Computed values

## amorphous B-H-N (21 at.% H and 10 at.% N, balance B, 1.824 g/cc)
r2SCAN+rVV10 results
remark: a learned potential made the glass; the alloy has partly unmixed
lattice vibrational entropy at 300 K: 0.802 k_B per atom
E_ZPE: 157 meV per atom

## Ca2Pt4GeAs3 (space group P-4m2)
r2SCAN results
distance to the convex hull: 123 meV per atom
cohesion energy: 4.72 eV per atom
N(EF): 0.58 per eV per atom
band-structure Sommerfeld coefficient γ_band: 13.6 mJ/(mol K²)
calculated density: 10.07 g/cm³
E_form (SOC): -0.765 eV per atom

## SrMg2Cd4 (space group I4/mmm)
r2SCAN results
distance to the convex hull: 0.0 meV per atom
cohesion energy: 1.62 eV per atom
N(EF): 0.27 per eV per atom
band-structure Sommerfeld coefficient γ_band: 4.41 mJ/(mol K²)
calculated density: 5.82 g/cm³

## Sn3PtO8 (space group Immm)
PBEsol results
mean linear expansion coefficient α at 300 K: 3.106 10⁻⁶/K
Grüneisen constant γ at 300 K: 0.730
heat capacity at constant pressure (300 K): 222.2 J/(mol K)
entropy at 298.15 K: 220.2 J/(mol K)

## ordered Mo0.5W1.5Nb (space group P4/mmm)
PBEsol+DMFT results
electronic heat capacity coefficient: 2.946 mJ/(mol K²)

## Mn3Pt (space group Pm-3m)
PBEsol+DMFT results
electronic heat capacity coefficient: 55.76 mJ/(mol K²)

## amorphous Si0.71Zr0.2B0.09O1.955
r2SCAN+rVV10 results
remark: a learned potential made the glass
lattice vibrational entropy at 300 K: 1.84 k_B per atom
E_ZPE: 99.1 meV per atom

## LaNi2 (space group Fd-3m), fixed LaRh2 cell
PBEsol+DMFT results
electronic heat capacity coefficient: 4.086 mJ/(mol K²)
measured: unstrained LaNi2 (phase not stated): Sommerfeld coefficient 12.519 mJ/(mol K²) (low-temperature heat capacity)

## ScAl4Bi4 (space group P21/m)
a learned potential, harmonic, on a structure that the potential relaxed and DFT didn't results
upper edge divided by lower edge of the lowest-frequency gap in the phonon spectrum computed with a machine-learning force field (1 without a gap): 1
ZPE (MLIP): 29.4 meV per atom
harmonic lattice entropy at 298 K from ML force field phonons: 351.9 J/(mol K)

## MgPt9Zn2 (space group P4/mmm)
r2SCAN results
distance to the convex hull: 0.0 meV per atom
cohesion energy: 5.10 eV per atom
N(EF): 0.90 per eV per atom
band-structure Sommerfeld coefficient γ_band: 25.6 mJ/(mol K²)
calculated density: 17.74 g/cm³
E_form (SOC): -0.425 eV per atom

## BaCu2In (space group P63/mmc)
r2SCAN results
distance to the convex hull: 89 meV per atom
cohesion energy: 3.26 eV per atom
N(EF): 0.55 per eV per atom
band-structure Sommerfeld coefficient γ_band: 5.20 mJ/(mol K²)
calculated density: 6.26 g/cm³

## Y6NiGe2 (space group P-62m)
PBEsol+DMFT results
electronic heat capacity coefficient: 27.729 mJ/(mol K²)

## FeRh2Al3 (space group P4/mmm)
r2SCAN results
distance to the convex hull: 22 meV per atom
cohesion energy: 5.22 eV per atom
N(EF): 0.33 per eV per atom
band-structure Sommerfeld coefficient γ_band: 4.62 mJ/(mol K²)
calculated density: 7.31 g/cm³

## Ag2PbO2 (space group C2/c)
r2SCAN results
phonon entropy Sph(50 K): 35.0 J/(mol K)
phonon entropy Sph(100 K): 77.0 J/(mol K)
phonon entropy Sph(200 K): 136.0 J/(mol K)
phonon entropy Sph(298 K): 177.5 J/(mol K)
phonon entropy Sph(600 K): 259.0 J/(mol K)
phonon entropy Sph(1000 K): 321.0 J/(mol K)

## Hf2Ga2Al (space group C2/m)
r2SCAN results
distance to the convex hull: 32 meV per atom
cohesion energy: 4.93 eV per atom
N(EF): 0.40 per eV per atom
band-structure Sommerfeld coefficient γ_band: 4.70 mJ/(mol K²)
calculated density: 9.82 g/cm³
E_form (SOC): -0.535 eV per atom

## Ba4In2N (space group I41/amd)
r2SCAN results
distance to the convex hull: 21 meV per atom
cohesion energy: 3.11 eV per atom
N(EF): 0.55 per eV per atom
band-structure Sommerfeld coefficient γ_band: 9.17 mJ/(mol K²)
calculated density: 5.43 g/cm³

## CaLaRu4Ge4 (space group P4/mmm)
PBEsol+DMFT results
electronic heat capacity coefficient: 13.68 mJ/(mol K²)

## Zr2RuIn (space group P4/mmm)
PBEsol+DMFT results
electronic heat capacity coefficient: 8.384 mJ/(mol K²)

## Ba3Zn2As4 (space group C2/m)
r2SCAN+rVV10 results
distance to the convex hull: 3 meV per atom
cohesion energy: 3.54 eV per atom
N(EF): 0.09 per eV per atom
band-structure Sommerfeld coefficient γ_band: 1.89 mJ/(mol K²)
calculated density: 5.62 g/cm³

## Rh2Pt9Zn (space group P4/mmm)
r2SCAN results
distance to the convex hull: 11 meV per atom
cohesion energy: 5.43 eV per atom
N(EF): 1.28 per eV per atom
band-structure Sommerfeld coefficient γ_band: 36.2 mJ/(mol K²)
calculated density: 18.87 g/cm³
E_form (SOC): -0.135 eV per atom

## Mg3SnTe4 (space group P2/c)
r2SCAN+rVV10 results
phonon entropy Sph(50 K): 55.2 J/(mol K)
phonon entropy Sph(100 K): 144.0 J/(mol K)
phonon entropy Sph(200 K): 264.8 J/(mol K)
phonon entropy Sph(298 K): 340.8 J/(mol K)
phonon entropy Sph(600 K): 477.6 J/(mol K)
phonon entropy Sph(1000 K): 579.2 J/(mol K)

## BaCeNi2As2 (space group P-3m1)
r2SCAN results
distance to the convex hull: 24 meV per atom
cohesion energy: 4.51 eV per atom
N(EF): 0.40 per eV per atom
band-structure Sommerfeld coefficient γ_band: 5.70 mJ/(mol K²)
calculated density: 7.08 g/cm³

## Cr3Si-type Nb3Sb, pressurized to 8 GPa
r2SCAN results
lowest optical phonon frequency at Γ (imaginary shown as negative): 121.3 1/cm
mean linear expansion coefficient α at 300 K: 5.630 10⁻⁶/K
Grüneisen constant γ at 300 K: 1.633
heat capacity at constant pressure (300 K): 95.36 J/(mol K)
entropy at 298.15 K: 120.40 J/(mol K)
measured: Nb0.75Sb0.25 (alloy, Pm-3n) at ambient pressure: heat capacity 24.45 J/(mol K) (300 K, heat-pulse calorimetry)

## NaLi3MnN3 (space group R-3)
r2SCAN results
distance to the convex hull: 35 meV per atom
cohesion energy: 3.46 eV per atom
N(EF): 0.32 per eV per atom
band-structure Sommerfeld coefficient γ_band: 6.00 mJ/(mol K²)
calculated density: 2.70 g/cm³

## WFeRu6 (space group P4/mmm), [001]–[110] shear strain: +2.25%
PBEsol+DMFT results
remark: not the ground state
electronic heat capacity coefficient: 38.792 mJ/(mol K²)

## Ba3YHf2O9 (space group P-3m1)
r2SCAN results
distance to the convex hull: 57 meV per atom
cohesion energy: 6.66 eV per atom
N(EF): 0.40 per eV per atom
band-structure Sommerfeld coefficient γ_band: 14.0 mJ/(mol K²)
calculated density: 7.18 g/cm³
E_form (SOC): -3.423 eV per atom

## CoPdAs (space group P4/nmm)
PBEsol+DMFT results
electronic heat capacity coefficient: 1.728 mJ/(mol K²)

## amorphous SiBOxNy (Si:B = 65:35, O:N = 45:55)
r2SCAN+rVV10 results
remark: a learned potential made the glass
lattice vibrational entropy at 300 K: 1.29 k_B per atom
E_ZPE: 119 meV per atom

## NiRhCu4 (space group P4/mmm)
r2SCAN results
distance to the convex hull: 58 meV per atom
cohesion energy: 4.22 eV per atom
N(EF): 0.63 per eV per atom
band-structure Sommerfeld coefficient γ_band: 8.94 mJ/(mol K²)
calculated density: 9.80 g/cm³

## AuIn2S (space group R-3m)
r2SCAN results
distance to the convex hull: 63 meV per atom
cohesion energy: 3.22 eV per atom
N(EF): 0.28 per eV per atom
band-structure Sommerfeld coefficient γ_band: 2.64 mJ/(mol K²)
calculated density: 8.70 g/cm³
E_form (SOC): -0.427 eV per atom

## RhNb7S16 (space group Pmma)
a learned potential, harmonic, on a structure that the potential relaxed and DFT didn't results
upper edge divided by lower edge of the lowest-frequency gap in the phonon spectrum computed with a machine-learning force field (1 without a gap): 1.06
ZPE (MLIP): 47.6 meV per atom
harmonic lattice entropy at 298 K from ML force field phonons: 583 J/(mol K)

## ScNi2Au (space group P4/mmm)
r2SCAN results
distance to the convex hull: 63 meV per atom
cohesion energy: 4.67 eV per atom
N(EF): 0.20 per eV per atom
band-structure Sommerfeld coefficient γ_band: 1.84 mJ/(mol K²)
calculated density: 10.59 g/cm³
E_form (SOC): -0.501 eV per atom